Simulation summary

NbRuNiAl (I-4m2)
functional: PET-OMat-S (machine-learned potential)
arithmetic mean of the Voigt and Reuss shear moduli: 58.85 GPa
E_VRH: 160.5 GPa
elastic tensor component C11: 235.8 GPa
elastic tensor component C12: 163.8 GPa
elastic tensor component C13: 180.6 GPa
elastic tensor component C33: 243.1 GPa

trigonal CGe9Si2 (P3m1)
functional: PET-MAD-S 1.6 (machine-learned potential)
arithmetic mean of the Voigt and Reuss shear moduli: 48.74 GPa
E_VRH: 121.0 GPa
elastic tensor component C11: 144.8 GPa
elastic tensor component C12: 49.29 GPa
elastic tensor component C13: 32.75 GPa
elastic tensor component C33: 184.9 GPa

tetragonal SnTiO3 (P4mm)
functional: PET-OMAD-S (machine-learned potential)
arithmetic mean of the Voigt and Reuss shear moduli: 44.21 GPa
E_VRH: 112.5 GPa
elastic tensor component C11: 201.1 GPa
elastic tensor component C12: 85.56 GPa
elastic tensor component C13: 61.28 GPa
elastic tensor component C33: 66.81 GPa

NbMo2 (P4/mmm)
functional: PBEsol
arithmetic mean of the Voigt and Reuss shear moduli: 100.0 GPa
E_VRH: 264.4 GPa
elastic tensor component C11: 437.1 GPa
elastic tensor component C12: 153.9 GPa
elastic tensor component C13: 152.6 GPa
elastic tensor component C33: 430.9 GPa

orthorhombic ordered In0.5Sc0.5N (Pmc2_1)
functional: PET-OMAD-S (machine-learned potential)
arithmetic mean of the Voigt and Reuss shear moduli: 42.35 GPa
E_VRH: 115.1 GPa
Voigt-Reuss-Hill Poisson ratio ν_VRH: 0.359
longitudinal wave speed c_L in a polycrystal: 6.047 km/s
polycrystalline transverse sound velocity: 2.834 km/s
Debye characteristic temperature from elastic data: 387.0 K

LaScCu2O4 (P-3m1)
functional: MACE-MPA-0+D3(BJ) (machine-learned potential)
arithmetic mean of the Voigt and Reuss shear moduli: 30.07 GPa
E_VRH: 83.13 GPa
elastic tensor component C11: 149.8 GPa
elastic tensor component C12: 75.64 GPa
elastic tensor component C13: 95.55 GPa
elastic tensor component C33: 282.8 GPa

Hf4AgZnN2 (P-6m2)
functional: PET-MAD-S 1.6 (machine-learned potential)
arithmetic mean of the Voigt and Reuss shear moduli: 63.53 GPa
E_VRH: 165.2 GPa
elastic tensor component C11: 257.1 GPa
elastic tensor component C12: 78.08 GPa
elastic tensor component C13: 91.27 GPa
elastic tensor component C33: 206.2 GPa

alpha-SnS (Pnma), at 4.5 GPa
functional: PET-OMAD-S (machine-learned potential)
arithmetic mean of the Voigt and Reuss shear moduli: 32.77 GPa
E_VRH: 84.36 GPa
Voigt-Reuss-Hill Poisson ratio ν_VRH: 0.287
longitudinal wave speed c_L in a polycrystal: 4.320 km/s
polycrystalline transverse sound velocity: 2.360 km/s
Debye characteristic temperature from elastic data: 282.8 K
observed: SnS (Pnma) at ambient pressure: shear modulus = 14.5 GPa (ultrasonic pulse echo), Young's modulus = 39.6 GPa (ultrasonic pulse echo), Poisson's ratio = 0.251 (polycrystal, 97% dense, ultrasonic longitudinal and transverse speeds), longitudinal speed of sound = 3715 m/s (ultrasonic pulse echo), transverse speed of sound = 1701 m/s (ultrasonic pulse echo), Debye temperature = 190 K (effective lattice temperature seen by Sn, high-temperature region, 119Sn Mössbauer recoil-free fraction)

tetragonal nickel lead germanide Ni5PbGe (P4/mmm)
functional: MACE-MPA-0 (machine-learned potential)
arithmetic mean of the Voigt and Reuss shear moduli: 42.34 GPa
E_VRH: 115.5 GPa
elastic tensor component C11: 185.1 GPa
elastic tensor component C12: 106.1 GPa
elastic tensor component C13: 125.2 GPa
elastic tensor component C33: 187.9 GPa

rhombohedral Ca4P2HBr (R-3m)
functional: PET-OMat-S+D3(BJ) (machine-learned potential)
arithmetic mean of the Voigt and Reuss shear moduli: 21.41 GPa
E_VRH: 53.01 GPa
elastic tensor component C11: 75.99 GPa
elastic tensor component C12: 28.80 GPa
elastic tensor component C13: 23.56 GPa
elastic tensor component C33: 32.12 GPa

BiTeF (P63mc)
functional: PET-MAD-S 1.6+D3(BJ) (machine-learned potential)
arithmetic mean of the Voigt and Reuss shear moduli: 10.46 GPa
E_VRH: 28.25 GPa
elastic tensor component C11: 78.16 GPa
elastic tensor component C12: 31.07 GPa
elastic tensor component C13: 17.22 GPa
elastic tensor component C33: 31.67 GPa

hexagonal intermetallic Nb2CuAg3 (P-6m2)
functional: MACE-MPA-0 (machine-learned potential)
arithmetic mean of the Voigt and Reuss shear moduli: 40.33 GPa
E_VRH: 109.5 GPa
ω_max(Γ) of the simulation cell: 203.4 cm⁻¹
mixing energy relative to NbCu2 and NbAg2 in the P6/mmm structure: 37.75 meV per atom
Voigt-Reuss-Hill Poisson ratio ν_VRH: 0.357
longitudinal wave speed c_L in a polycrystal: 4.357 km/s

cubic barium chromium niobium oxide Ba2CrNbO6 (Fm-3m)
functional: PBEsol
remark: not the ground state
arithmetic mean of the Voigt and Reuss shear moduli: 107.2 GPa
E_VRH: 266.8 GPa
elastic tensor component C11: 316.7 GPa
elastic tensor component C12: 102.5 GPa
elastic tensor component C44: 107.3 GPa
largest on-site spin moment: 2.389 μB

hexagonal ordered Hf2Sc0.5Ga0.5N (P-6m2)
functional: PET-OMat-S (machine-learned potential)
arithmetic mean of the Voigt and Reuss shear moduli: 73.18 GPa
E_VRH: 184.8 GPa
elastic tensor component C11: 237.4 GPa
elastic tensor component C12: 70.90 GPa
elastic tensor component C13: 79.99 GPa
elastic tensor component C33: 230.6 GPa

trigonal SnGe7Si4 (P3m1)
functional: PBEsol
arithmetic mean of the Voigt and Reuss shear moduli: 44.98 GPa
E_VRH: 111.6 GPa
elastic tensor component C11: 133.9 GPa
elastic tensor component C12: 44.43 GPa
elastic tensor component C13: 31.53 GPa
elastic tensor component C33: 162.8 GPa

tetragonal intermetallic Mg2TiSn (P4/mmm)
functional: MACE-MPA-0 (machine-learned potential)
arithmetic mean of the Voigt and Reuss shear moduli: 40.35 GPa
E_VRH: 100.2 GPa
elastic tensor component C11: 105.4 GPa
elastic tensor component C12: 49.63 GPa
elastic tensor component C13: 44.10 GPa
elastic tensor component C33: 96.40 GPa

RbK2Cu3P2 (R-3m)
functional: PET-MAD-S 1.6 (machine-learned potential)
arithmetic mean of the Voigt and Reuss shear moduli: 12.87 GPa
E_VRH: 33.53 GPa
elastic tensor component C11: 43.99 GPa
elastic tensor component C12: 14.14 GPa
elastic tensor component C13: 22.41 GPa
elastic tensor component C33: 52.93 GPa

Ta2TiMo9 (Immm)
functional: PET-OMat-S (machine-learned potential)
arithmetic mean of the Voigt and Reuss shear moduli: 86.96 GPa
E_VRH: 231.6 GPa
ω_max(Γ) of the simulation cell: 269.0 cm⁻¹
mixing energy relative to TiMo3 and TaMo3 in the Immm structure: -2.777 meV per atom
Voigt-Reuss-Hill Poisson ratio ν_VRH: 0.332
longitudinal wave speed c_L in a polycrystal: 5.623 km/s

TiV3C4 (Pm-3m)
functional: PET-OMAD-S (machine-learned potential)
arithmetic mean of the Voigt and Reuss shear moduli: 174.2 GPa
E_VRH: 431.8 GPa
ω_max(Γ) of the simulation cell: 679.2 cm⁻¹
mixing energy relative to TiC and VC in the Fm-3m structure: 3.944 meV per atom
Voigt-Reuss-Hill Poisson ratio ν_VRH: 0.239
longitudinal wave speed c_L in a polycrystal: 9.409 km/s

tetragonal titanium tantalum antimonide Ti5TaSb2 (P-4m2)
functional: PET-OMat-S (machine-learned potential)
arithmetic mean of the Voigt and Reuss shear moduli: 33.12 GPa
E_VRH: 90.69 GPa
elastic tensor component C11: 195.8 GPa
elastic tensor component C12: 80.88 GPa
elastic tensor component C13: 71.54 GPa
elastic tensor component C33: 200.9 GPa

orthorhombic MgPb3Se2Te2 (Cmmm)
functional: MACE-MPA-0 (machine-learned potential)
arithmetic mean of the Voigt and Reuss shear moduli: 21.33 GPa
E_VRH: 54.95 GPa
Voigt-Reuss-Hill Poisson ratio ν_VRH: 0.288
longitudinal wave speed c_L in a polycrystal: 3.165 km/s
polycrystalline transverse sound velocity: 1.727 km/s
Debye characteristic temperature from elastic data: 183.1 K

rhombohedral ordered Cd0.6Hg0.4Se0.8Te0.2 (R3m)
functional: PBEsol
arithmetic mean of the Voigt and Reuss shear moduli: 14.39 GPa
E_VRH: 39.33 GPa
elastic tensor component C11: 72.89 GPa
elastic tensor component C12: 39.53 GPa
elastic tensor component C13: 34.72 GPa
elastic tensor component C33: 77.95 GPa

triclinic ordered In0.25Al0.75Sb0.25As0.75 (P1)
functional: r²SCAN
arithmetic mean of the Voigt and Reuss shear moduli: 36.94 GPa
E_VRH: 93.20 GPa
Voigt-Reuss-Hill Poisson ratio ν_VRH: 0.262
hardness (Vickers, empirical estimate): 5.578 GPa
longitudinal wave speed c_L in a polycrystal: 5.115 km/s

In3GaP4 (I-42m)
functional: PET-OMat-S+D3(BJ) (machine-learned potential)
arithmetic mean of the Voigt and Reuss shear moduli: 33.86 GPa
E_VRH: 87.32 GPa
elastic tensor component C11: 98.23 GPa
elastic tensor component C12: 54.66 GPa
elastic tensor component C13: 54.79 GPa
elastic tensor component C33: 97.83 GPa

trigonal In3AlNSb3 (P3m1)
functional: MACE-MPA-0 (machine-learned potential)
arithmetic mean of the Voigt and Reuss shear moduli: 5.32 GPa
E_VRH: 15.38 GPa
elastic tensor component C11: 54.26 GPa
elastic tensor component C12: 53.18 GPa
elastic tensor component C13: 31.21 GPa
elastic tensor component C33: 79.47 GPa

cubic cesium cadmium tin bromide Cs2CdSnBr6 (Fm-3m)
functional: BEEF-vdW
arithmetic mean of the Voigt and Reuss shear moduli: 9.55 GPa
E_VRH: 24.86 GPa
elastic tensor component C11: 37.78 GPa
elastic tensor component C12: 12.48 GPa
elastic tensor component C44: 7.90 GPa

tetragonal CdIn2SiAs4 (I-42m)
functional: PBEsol
arithmetic mean of the Voigt and Reuss shear moduli: 29.02 GPa
E_VRH: 75.13 GPa
elastic tensor component C11: 88.78 GPa
elastic tensor component C12: 46.66 GPa
elastic tensor component C13: 48.86 GPa

tetragonal intermetallic TaNb2Rh3 (P4/mmm)
functional: SevenNet-l3i5 (machine-learned potential)
arithmetic mean of the Voigt and Reuss shear moduli: 44.65 GPa
E_VRH: 125.9 GPa
elastic tensor component C11: 279.8 GPa
elastic tensor component C12: 194.0 GPa
elastic tensor component C13: 213.0 GPa
elastic tensor component C33: 282.9 GPa

tetragonal intermetallic SrMgPt2Zn (I-4m2)
functional: PET-MAD-S 1.6 (machine-learned potential)
arithmetic mean of the Voigt and Reuss shear moduli: 30.67 GPa
E_VRH: 81.73 GPa
elastic tensor component C11: 111.4 GPa
elastic tensor component C12: 51.68 GPa
elastic tensor component C13: 69.85 GPa
elastic tensor component C33: 138.8 GPa

tetragonal intermetallic Fe3Ga2Al (P4/mmm)
functional: PET-OMat-S (machine-learned potential)
arithmetic mean of the Voigt and Reuss shear moduli: 63.66 GPa
E_VRH: 168.9 GPa
elastic tensor component C11: 201.1 GPa
elastic tensor component C12: 142.0 GPa
elastic tensor component C13: 143.4 GPa
elastic tensor component C33: 201.2 GPa

rhombohedral Y2ZnGeO6 (R-3)
functional: SevenNet-0 (machine-learned potential)
arithmetic mean of the Voigt and Reuss shear moduli: 51.85 GPa
E_VRH: 138.2 GPa
elastic tensor component C11: 256.6 GPa
elastic tensor component C12: 144.0 GPa
elastic tensor component C13: 67.29 GPa
elastic tensor component C33: 199.3 GPa

monoclinic ordered Al0.25Ga0.75SBr (Cm)
functional: PET-OMAD-S+D3(BJ) (machine-learned potential)
arithmetic mean of the Voigt and Reuss shear moduli: 15.85 GPa
E_VRH: 38.96 GPa
Voigt-Reuss-Hill Poisson ratio ν_VRH: 0.229